crystal & symmetry & system & experiment & functional & remark & E_f [eV per atom] \\
\hline
NbNi intermetallic & Pmma & - & Nb6.5Ni6.5 (alloy, R-3m): formation enthalpy -293.8 kJ/mol (calorimetry) & DFT-LDA & - & -0.18 \\
Ta2VNi6Ga3 intermetallic & I4/mmm & - & - & r2SCAN meta-GGA & - & -0.34 \\
TiTe2 (titanium telluride) & Pbcn & - & TiTe2 (P-3m1): formation enthalpy -50.9 kcal/mol & HSE06 hybrid DFT & - & -0.71 \\
Ag2TeCl6 & R-3 & - & - & r²SCAN+D3(BJ) & - & -0.71 \\
BeCd2O3 (beryllium cadmium oxide) & Imm2 & - & - & GGA-PBEsol & - & -1.49 \\
C4H14N16O2 & P-1 & - & - & r²SCAN+rVV10 & - & -0.09 \\
AgRhF4 & C2/c & - & - & r2SCAN meta-GGA & - & -1.57 \\
Ni3GaP3 (nickel gallium phosphide) & I4/mmm & - & - & r²SCAN+rVV10 & - & -0.25 \\
Cu5In3 intermetallic & Pmm2 & - & - & r2SCAN meta-GGA & - & 0.03 \\
Ir4Cu2B3 (iridium copper boride) & Amm2 & - & - & r2SCAN meta-GGA & - & -0.21 \\
Ta4SiBi2 & I4/mcm & spin polarization neglected & - & r²SCAN+rVV10 & - & -0.14 \\
ZnBr2 (zinc bromide) & I41/acd & - & formation enthalpy -76 kcal/mol & PBE+D3 & - & -0.85 \\
C12H17Cl2N2O3Re & P1 & - & - & r²SCAN+rVV10 & - & -0.34 \\
Zn2OSe & I-42d & - & - & optB88-vdW & doubtful: it includes the strain energy of another functional's geometry & -1.09 \\
La2Ni5Zn5 intermetallic & Pmmm & - & - & r2SCAN meta-GGA & - & -0.32 \\
Mn2AgAu9 intermetallic & P4/mmm & - & - & r2SCAN meta-GGA & - & -0.15 \\
C10H16B2Cl6P2 & Cmc21 & - & - & r²SCAN+rVV10 & - & -0.39 \\
Y4Sb3Te5 & Pmm2 & - & - & r²SCAN+rVV10 & - & -1.33 \\
VRu4Ge3 (vanadium ruthenium germanide) & I4/mmm & - & - & DFT-LDA & - & -0.29 \\
SrAg4Br8 (strontium silver bromide) & R-3m & - & - & r²SCAN+rVV10 & - & -0.77 \\
HfMnRhIr & P-42m & - & - & GGA-PBEsol & - & -0.56 \\
CoPtGeSi3 & R3m & - & - & rVV10 & doubtful: it includes the strain energy of another functional's geometry & -0.25 \\
SrAuSi3 (strontium gold silicide) & I4mm & - & - & HSE06, corrected for spin-orbit coupling & - & -0.36 \\
HgCd3Se4 & Pmn21 & - & - & r²SCAN+rVV10 & - & -0.60 \\
HfZr2Pd intermetallic & P4/mmm & - & - & r2SCAN meta-GGA & - & -0.35 \\
AgZn7Al12 intermetallic & R-3 & - & - & r2SCAN meta-GGA & - & 0.11 \\
Sr2CdPuO6 & P21/c & - & - & r2SCAN meta-GGA & - & -2.70 \\
Mn2Co5Si12 (manganese cobalt silicide) & P4/mmm & - & - & r2SCAN meta-GGA & - & -0.34 \\
HfMoSb4 (hafnium molybdenum antimonide) & Cm & - & - & HSE06+D3 & - & -0.38 \\
BaSrFeRuO6 & R-3m & 2 + 2 superlattice & - & r2SCAN meta-GGA & - & -2.19 \\
MgOsF6 & R-3 & - & - & r2SCAN meta-GGA & - & -2.60 \\
Ca3Sc2O7 & I4/mmm & - & - & r2SCAN meta-GGA & - & -2.96 \\